Reported measurements

Researchers measured MgFe2O4 (alloy, Fd-3m, Z = 8, room-temperature powder XRD) and found that its unit cell volume is 590.6 Å³, or 10.55 Å³ per atom.

When TlS (α-NaFeO2 type, R-3m, hexagonal axes, 12 atoms per cell, 298 K, X-ray diffraction) is measured, the unit cell volume is 293.7 Å³, or 24.47 Å³ per atom.

When Ti5P3 (Mn5Si3 type, P63/mcm, 16 atoms per cell, P-rich) is measured, the unit cell volume is 230.7 Å³, or 14.42 Å³ per atom.

When Cs2Ti2S9 (R3, hexagonal axes, 117 atoms per cell, 153 K, diffraction) is measured, the unit cell volume is 3132 Å³, or 26.77 Å³ per atom.